First-principles data

Calculations on rock-salt SrO [Fm-3m] with PBE0 yield a volume per atom of 17.1 Å^3/atom. Measurements on it find a volume of 14.99 Å³/atom (diffraction).

Calculations on LuHgIn2 [P4/mmm] with r2SCAN meta-GGA yield an electrical resistivity at 300 K of 12.3 micro-ohm cm.